First-principles data

Calculations on conduction electrons in Rb7Au5O2 (Immm) with r2SCAN with spin–orbit coupling (remark: The undoped crystal's own electrons and holes change the coefficient by 10 μV/K or more up to 10¹⁸ per cm³ at 900 K, and the second set's often at heavier doping and lower temperature too. Those values hang on the gap, and on giving electrons and holes the same relaxation time. r2SCAN usually makes a gap too narrow) yield a (PF/τ)_max (300 K, abs(S) ≥ 100 μV/K) of 2.9 ×10¹⁰ W/(m K² s) and a (PF/τ)_max (600 K, abs(S) ≥ 100 μV/K) of 14 ×10¹⁰ W/(m K² s).
With HSE06, we obtain for Li2(BH4)(NH2) (R-3) a calculated lowest direct bandgap of 5.67 eV and a calculated fundamental gap including spin–orbit effects of 5.65 eV.
With r²SCAN, we obtain for Ba2TiGe2O8 (P4bm) a single-crystal elastic constant C11 of 155 GPa, a single-crystal elastic constant C12 of 91.9 GPa, a single-crystal elastic constant C13 of 43.5 GPa, a single-crystal elastic constant C33 of 89.3 GPa, a single-crystal elastic constant C44 of -0.4 GPa and a single-crystal elastic constant C66 of 54.8 GPa.
With SevenNet-0 (machine-learned potential), we obtain for Re2CoSn3 (Cmmm) an average volume per atom of 20.0 Å³/atom.
With r²SCAN, we obtain for MnFe7 (I4/mmm) a Mn-projected ⟨ωph⟩ of 202 cm⁻¹ and a Fe-projected ⟨ωph⟩ of 201 cm⁻¹.
Calculations on an In substitutional on Al in ReAl12 (Im-3) (with 8.33% indium) with PBEsol yield a density of states N(E) averaged over approximately EF ± 0.4 eV of 0.256 states/eV per atom.
Calculations on Cd5MgS5Te (P3m1) with M08-HX yield a calculated minimum direct band gap of 2.904 eV.
Calculations on C17H18ClNO (P-1) with r2SCAN+rVV10 yield an energy above the ground-state hull of 179 meV/atom, a cohesive energy of 4.91 eV atom⁻¹ and a crystal density of 1.35 g/cc.
With r²SCAN, we obtain for an isolated La impurity in ZrTi3N4 (Pm-3m) (remark: it replaces Ti; with a chemical potential of -2.86 eV for the replaced atom) a solution energy relative to the elemental solute of 0.18 eV.
With r2SCAN+rVV10, we obtain for Rb2CuCl3F (Amm2) an energy above the ground-state hull of 50 meV/atom, a cohesive energy of 3.39 eV atom⁻¹ and a crystal density of 3.11 g/cc.
With r2SCAN shifted to the HSE06 gap with spin–orbit coupling, we obtain for C3H10I3NO3Pb (C2) a n(589 nm) nearly ⊥ bc of 2.17, an index of refraction at 589 nm for light polarized 7° from the c-axis of 2.26 and a real part of the refractive index for E ∥ b at 589 nm of 2.92.
With r²SCAN, we obtain for KZr2(PO4)3 (R-3c) (at 300 K) a cubic anharmonic force as a percentage of the harmonic force at classical thermal displacements of 13.
Calculations on Mg vacancy in MgSiAsP (Cc) with r2SCAN with HSE06 band edges (remark: further charges may be stable) yield a (-1/-2) thermodynamic transition level above the valence band edge of 0.99 eV and a (-1/-2) thermodynamic transition level below the conduction band edge of 0.87 eV.
Calculations on Ca5Al9 (R-3m) with r²SCAN yield an intensity reflection coefficient at 450 nm of 60 %, an intensity reflection coefficient at 550 nm of 58 %, an intensity reflection coefficient at 633 nm of 56 % and an intensity reflection coefficient at 650 nm of 56 %.
With PBEsol, we obtain for ZrPd8 (I4/mmm) an enthalpy of formation of -0.43 eV atom⁻¹.
Calculations on a Ba substitutional on La in LaPdSn (Pnma) (1/8 substitution) with r2SCAN+SOC (remark: doubtful: it includes the strain energy of another functional's geometry) yield a ΔE_sub of 0.98 eV.
With r²SCAN, we obtain for interstitial H in Fe21Al2B6 (Fm-3m) a H binding energy (one added atom) of -0.37 eV, an excess volume of the cell with one added H atom over the pristine cell of 3.4 Å^3, a change in total magnetic moment of the cell on adding one H atom of 0.39 μ_B and a decrease in total magnetic moment on adding one H atom of -0.39 μ_B.
Calculations on ZnAlAsSe (R3m) with r2SCAN+rVV10 yield an electron effective mass in the lightest direction of 0.14 m0, a m*e along the heaviest axis of 0.16 m0, a splitting between the lowest and next conduction bands at the conduction band minimum of 1.00 eV, a smallest vertical gap to the next band up among states near the conduction band edge of 0.93 eV, an absolute CBM offset between spin channels of 0.00 eV and an effective hole mass mh* along the direction of smallest mass of 0.39 m0.
Calculations on SrCa2Ge4 (Immm) with r²SCAN yield an enthalpy of formation of -0.65 eV atom⁻¹.
Calculations on Rb2CuVS4 (Fddd) with HSE06+D3 yield an enthalpy of formation of -1.14 eV atom⁻¹.
Calculations on a neutral Nb-on-Hf antisite (site 1 of 2) in Hf2NbCr2C5 (R3m) (40-atom cell) with r²SCAN (remark: doubtful: the cells may differ in a second way, such as a distortion that only some of them made, so their differences needn't come from the stated change) yield a net spin magnetization integrated over the cell of 14.23 μ_B.
Calculations on the (001) surface of NbW3 (Immm) with r²SCAN yield a surface energy σ of 3.25 J/m^2.
Calculations on conduction electrons in BiN2F3 (P2_1/m) with HSE06 with spin–orbit coupling yield an absolute Seebeck coefficient S(T = 900 K) at doping level N = 1e+18 cm⁻³ of -773 μV K⁻¹, an absolute Seebeck coefficient S(T = 900 K) at doping level N = 1e+19 cm⁻³ of -575 μV K⁻¹, an absolute Seebeck coefficient S(T = 900 K) at doping level N = 1e+20 cm⁻³ of -376 μV K⁻¹ and an absolute Seebeck coefficient S(T = 900 K) at doping level N = 1e+21 cm⁻³ of -175 μV K⁻¹.
With r2SCAN+rVV10, we obtain for C6H8Cl2N2Pd (P2/c) an energy above the ground-state hull of 206 meV/atom, a cohesive energy of 4.53 eV atom⁻¹ and a crystal density of 2.24 g/cc.
Calculations on Mg3PdCu2 (P4/mmm) with r²SCAN yield an absorptive part of the interband relative permittivity at 3 eV of 5.8 and an absorptive part of the interband relative permittivity at 5 eV of 4.0.
Calculations on a-HfO2–La2O3 (95.8 mol% HfO2, 4.2 mol% La2O3) with r2SCAN+rVV10 (remark: a learned potential made the glass) yield a vibrational specific heat (harmonic, T = 100 K) of 0.117 J/g·K, a vibrational specific heat (harmonic, T = 150 K) of 0.172 J/g·K, a vibrational specific heat (harmonic, T = 200 K) of 0.216 J/g·K, a vibrational specific heat (harmonic, T = 250 K) of 0.249 J/g·K, a vibrational specific heat (harmonic, T = 300 K) of 0.273 J/g·K and a vibrational specific heat (harmonic, T = 400 K) of 0.303 J/g·K.
Calculations on the (010) surface of InBr (Cmcm) with r2SCAN+rVV10 yield a surface ionization energy of 4.42 eV.
Calculations on NaLi4Sc6Cr3O6(CO3)10 (P1) with HSE06 yield a calculated band-gap energy of 4.37 eV.
With r²SCAN, we obtain for Mo5Si2 (C2) an enthalpy of formation of -0.30 eV atom⁻¹.
With r²SCAN, we obtain for WB2 (R-3m) an average volume per atom of 9.5 Å³/atom. Experiment gives WB2 (P6/mmm) a volume of 8.03 Å³/atom (diffraction).
Calculations on La4CoCu3 (P4/mmm) with r²SCAN yield a magnetization M of 0.00 μB per atom.
Calculations on Cu2Au3 (Immm) with r²SCAN yield a shortest Cu–Au bond length of 2.67 Å.